DFT results

* C14 CaMg2: PBEsol (remark: doubtful: the k-mesh, or the interpolation on it, may be too coarse) a 6.229 Å, cell length c 9.863 Å [experiment: a = 6.271, c = 10.17 Å]
* cubic CsIn intermetallic (No. 227): LDA (VWN) (remark: doubtful) average DOS within approximately ±0.2 eV of the Fermi level 0.214 states/eV per atom
* cubic ZrAg2Cd intermetallic (No. 225): LDA average DOS within approximately ±0.2 eV of the Fermi level 0.360 states/eV per atom, average vF 5.732 10⁵ m/s
* LaMo2B2 (I4/mmm): PBEsol E_form -0.10 eV atom⁻¹
* cubic Lu2IrPd intermetallic (No. 225): PBEsol ρ 14.38 g/cm^3, Fermi-level density of states 0.42 per eV per atom
* Pt2La (Fd-3m), on the lattice of Mg2La: LDA (remark: doubtful) average DOS within approximately ±0.2 eV of the Fermi level 0.465 states/eV per atom
* orthorhombic platinum tin sulfide (PtSnS) (No. 29): r²SCAN low-frequency dielectric constant 23.3
* tetragonal La4 O4 Se1 Te1 (No. 123): HSE06 calculated band gap 2.77 eV
* Zr4CN3 (P4/mmm): r²SCAN average DOS within approximately ±0.2 eV of the Fermi level 0.309 states/eV per atom
* monoclinic Br4 I2 Mo1 Zr1 (No. 12): r²SCAN+U total magnetic moment per atom 0.25 Bohr magnetons per atom
* AuCu3-type ScIn3 (No. 221): PBE ρ 6.92 g/cm^3, energy relative to competing phases -27 meV per atom, cohesive energy 3.07 eV atom⁻¹, Fermi-level density of states 0.57 per eV per atom
* Cs2PtHg (P-3m1): r²SCAN+rVV10 shear modulus μ 7.7 GPa, Young's modulus of elasticity 20.7 GPa
* cubic strontium tin nitride (Sr3SnN) (No. 221): r²SCAN total magnetic moment per atom 0.07 Bohr magnetons per atom
* layered LiCoO2, under 1.5 GPa pressure: PBE+U calculated band gap 2.50 eV
* tetragonal praseodymium ruthenium germanide (PrRuGe) (No. 129), (001) slab: r²SCAN surface energy 0.52 J/m²
* CsFeMo2O8 (C2/m): r²SCAN+U total magnetic moment per atom 0.00 Bohr magnetons per atom